[DFT-HSE06] CsRbTe (space group F-43m): lattice constant a = 8.776 Å, density = 3.400 g/cm³, mean distance to the nearest neighbour = 3.800 Å
[DFT-r2SCAN] Al₂Ga₂NP₃ (space group Cm): lattice constant a = 12.21 Å, lattice constant b = 3.662 Å, lattice constant c = 6.369 Å, density = 3.564 g/cm³, mean distance to the nearest neighbour = 2.145 Å, β of the conventional cell = 100.5 °
[r2SCAN+rVV10] 2H-molybdenum ditelluride, -2% biaxial strain in the (0001) plane: lattice constant a = 3.475 Å, lattice constant c = 14.36 Å, density = 7.765 g/cm³, mean distance to the nearest neighbour = 2.711 Å, shortest distance from Te to its first shell of neighbours = 2.711 Å, longest distance from Te to its first shell of neighbours = 2.711 Å [observed: unstrained MoTe2 (2H (α), P63/mmc): a = 3.522 Å; unstrained MoTe2 (P63/mmc): density 7.7 g/cm³]
[r2SCAN+D3(BJ)] AgC₄NH₃I (space group P-1), Al atom occupying a C lattice site (site 3 of 4), 1 in 16: lattice constant a = 4.506 Å, lattice constant b = 8.007 Å, lattice constant c = 9.413 Å, mean distance from the doped site to its nearest neighbour = 1.577 Å, change in volume per atom = 0.628 %
[DFT-r2SCAN] Co₆NiTa₂V₂ (space group P3m1), -4.5% biaxial strain in the (0001) plane: lattice constant a = 3.798 Å, lattice constant c = 10.24 Å, density = 11.38 g/cm³, mean distance to the nearest neighbour = 2.333 Å, shortest distance from Co to its first shell of neighbours = 2.193 Å, longest distance from Co to its first shell of neighbours = 2.990 Å
[r2SCAN+D3(BJ)] silver tricyanomethanide (space group Ima2), B atom occupying a N lattice site (site 2 of 2), 16.7% B: lattice constant a = 8.324 Å, mean distance from the doped site to its nearest neighbour = 1.393 Å
[DFT-r2SCAN] TlY₃ (space group Pm-3m), +1.5% biaxial strain in the (111) plane: lattice constant a = 4.890 Å, density = 6.693 g/cm³, mean distance to the nearest neighbour = 3.429 Å, shortest distance from Y to its first shell of neighbours = 3.429 Å, longest distance from Y to its first shell of neighbours = 3.486 Å, strain normal to the (111) plane = -1.021 %
[DFT-r2SCAN] FeCr2S4 (space group C2/m): lattice constant a = 11.66 Å, lattice constant b = 3.167 Å, lattice constant c = 5.697 Å, density = 5.040 g/cm³, mean distance to the nearest neighbour = 2.239 Å, β of the conventional cell = 115.6 ° [observed: a = 12.84, b = 3.44, c = 5.94 Å (X-ray diffraction, on the paper's own axes), density 4.19 g/cm³ (Cr3S4 type)]